Simulation summary

In2CrO3 (space group P-3, trigonal) / r²SCAN+U / mean atomic volume 14.1 Å3/atom
Cu6ScO8I (space group Fm-3m) / r²SCAN / mean atomic volume 11.8 Å3/atom
Ba2CuNiGe6 (space group Amm2, orthorhombic) / GGA-PBEsol / mean atomic volume 20.1 Å3/atom
TiV2C (space group Cmcm, orthorhombic) / r²SCAN / mean atomic volume 11.5 Å3/atom
iron(III) tellurite (space group Pnma, orthorhombic) / r²SCAN+U / mean atomic volume 14.4 Å3/atom
AgPtAu6 (space group I4/mmm, tetragonal), (110) biaxial strain, ε = +2.25% / EAM (force field) / mean atomic volume 16.9 Å3/atom
Mg4Ni3Pd (space group R-3m, rhombohedral) / r²SCAN / mean atomic volume 14.2 Å3/atom
PtHfIrO6 (space group Pmn21) / r²SCAN / mean atomic volume 11.3 Å3/atom
Co2AlSi2 (space group P-3m1, trigonal), (10-10) biaxial strain, ε = -0.75% / HSE12s / mean atomic volume 11.6 Å3/atom
Y2BiO2 (space group I4/mmm, tetragonal) / DFT-LDA / mean atomic volume 19.0 Å3/atom
Th6Ni5Bi8 (space group I-4, tetragonal) / r²SCAN / mean atomic volume 24.6 Å3/atom
CaAl2 (space group P63/mmc, hexagonal) / r²SCAN / mean atomic volume 22.6 Å3/atom [observed: CaAl2 (Fd-3m): volume = 21.49 Å³/atom (diffraction)]
Ag4SnSiS2Te4 (space group Cm) / GGA-PBEsol / mean atomic volume 27.3 Å3/atom
HgGaCl4 (space group P-1, triclinic), P = 4 GPa / rev-vdW-DF2 / mean atomic volume 22.9 Å3/atom
ordered In0.625Ga0.375Bi (space group C2/m, monoclinic) / r²SCAN / mean atomic volume 28.9 Å3/atom
W2Ru7Co3 (space group Pm) / r²SCAN (remark: doubtful) / mean atomic volume 13.2 Å3/atom
BaCu2O3 (space group Cmmm, orthorhombic) / r²SCAN / mean atomic volume 14.9 Å3/atom
MoHg7SbP12 (space group P-3, trigonal) / r²SCAN+rVV10 / mean atomic volume 22.6 Å3/atom
Sc4FePt3 (space group P4/mmm, tetragonal) / r²SCAN / mean atomic volume 17.4 Å3/atom
ordered FeTe0.25Se0.75 (space group Amm2, orthorhombic) / r²SCAN+rVV10 / mean atomic volume 22.2 Å3/atom
SrAl (space group R-3m) / r²SCAN+rVV10 / mean atomic volume 36.8 Å3/atom
Cu2AuIn4 (space group R-3m, rhombohedral) / r²SCAN / mean atomic volume 20.6 Å3/atom
CuSc2CrO6 (space group C2/m, monoclinic) / r²SCAN / mean atomic volume 10.8 Å3/atom
antimony trifluoride (space group Fm-3m, cubic) / PET-OMAD-S (machine-learned potential) / mean atomic volume 11.0 Å3/atom [observed: SbF3 (Ama2): volume = 16.76 Å³/atom (diffraction)]